## corundum (Al2O3), V_Al–Ca_Al pair
DFT-HSE06 results
remark: Ca_Al–v_Al(-1) can rearrange into a lower defect; Ca_Al–v_Al can rearrange into a lower defect
(-/2-) thermodynamic transition level above the valence band edge: 1.66 eV
(-/2-) thermodynamic transition level below the conduction band edge: 6.44 eV

## Ti3Al5 [P4/mmm]
DFT-r2SCAN results
R(450 nm): 50 %
R(550 nm): 52 %
R(633 nm): 56 %
R(650 nm): 56 %

## monoclinic CaDyTiNbO4N2 [Pm, No. 6]
DFT-r2SCAN results
V/N: 11.9 Å³ per atom

## tetragonal ScTiCu4ZnGa [P4/mmm, No. 123]
DFT-r2SCAN results
formation energy per atom: -0.29 eV atom⁻¹

## orthorhombic Ga5P3Se3 [Pmm2, No. 25], point defect P_Se, site 2h at 0.5 0.34 0.73, in the growth that favours it most
r²SCAN with HSE06 band edges results
remark: further charges may be stable
formation energy with the Fermi level at midgap: 0.45 eV

## Bi3Te2S [P-3m1], Cr substituting for Bi (next to 3 Bi), 1 in 18
MS0 results
remark: doubtful: the moment doesn't fit the electron count, so bands are partly filled on this k-mesh
computed highest occupied to lowest unoccupied eigenvalue gap: 0.000 eV

## orthorhombic InAl2N3 [Cmc2_1, No. 36], point defect V_N^0, N-rich
DFT-r2SCAN results
E_f: 3.82 eV

## rhombohedral CaZnAsI [R-3m, No. 166]
r²SCAN+rVV10 results
effective mass of holes in the a–b plane: 0.48 mₑ
hole mass parallel to the c-axis: 38 mₑ

## orthorhombic V12Co3Ni [Pmmm, No. 47]
DFT-r2SCAN results
d_NN(V–V): 2.30 Å
nearest-neighbour V–Co distance: 2.57 Å
nearest-neighbour V–Ni distance: 2.59 Å

## monoclinic V5Ni7 [C2/m, No. 12]
DFT-r2SCAN results
N(E_F): 0.79 per eV per atom

## tetragonal BaPt2Zn2 [I4/mmm, No. 139]
DFT-r2SCAN results
imaginary dielectric function ε_2 (interband only) at 3 eV: 13
imaginary dielectric function ε_2 (interband only) at 5 eV: 4.9

## cubic CsAlO2 [Fd-3m, No. 227]
DFT-r2SCAN results
V/N: 16.8 Å³ per atom
experiment: volume 16.60 Å³/atom (diffraction)